We ran r²SCAN+U+rVV10 shifted to the HSE06 gap on H6MnO16S4 (space group P21/c, monoclinic) and found that its refractive index extrapolated to infinite wavelength is 1.57, its clamped-ion dielectric permittivity ε(∞) is 2.47, its n(589 nm) is 1.58, its long-wavelength refractive-index anisotropy is 0.061, its birefringence at 589 nm is 0.063 and its V_d is 83. When β-SSn (space group Cmcm, orthorhombic) is calculated with r²SCAN+rVV10 shifted to the HSE06 gap, the refractive index extrapolated to infinite wavelength is 3.99, the clamped-ion dielectric permittivity ε(∞) is 15.9, the n(589 nm) is 5.16, the long-wavelength refractive-index anisotropy is 0.861, the birefringence at 589 nm is 1.239 and the photon energy at which the direct absorption coefficient reaches 1 μm⁻¹ is 1.17 eV. In the lab, SSn (Pnma) shows an electronic permittivity of 14 (single crystal, along c, 300 K, oscillator fit to polarised far-infrared reflectivity). In the lab, SSn (orthorhombic) shows a refractive index of 3.6 (single crystal, infrared, extrapolated to zero wavelength, excluding lattice and free-carrier parts, infrared reflection). When C7H5N3OS (space group P21/c, monoclinic) is calculated with r²SCAN+rVV10 shifted to the HSE06 gap, the refractive index extrapolated to infinite wavelength is 1.89, the clamped-ion dielectric permittivity ε(∞) is 3.59, the n(589 nm) is 1.99, the long-wavelength refractive-index anisotropy is 0.628, the birefringence at 589 nm is 0.761 and the V_d is 11. When CoO8P2W (space group P21/m, monoclinic) is calculated with r²SCAN+U shifted to the HSE06 gap, the refractive index extrapolated to infinite wavelength is 1.87, the clamped-ion dielectric permittivity ε(∞) is 3.48, the n(589 nm) is 1.92, the long-wavelength refractive-index anisotropy is 0.061, the birefringence at 589 nm is 0.101 and the photon energy at which the direct absorption coefficient reaches 1 μm⁻¹ is 2.70 eV.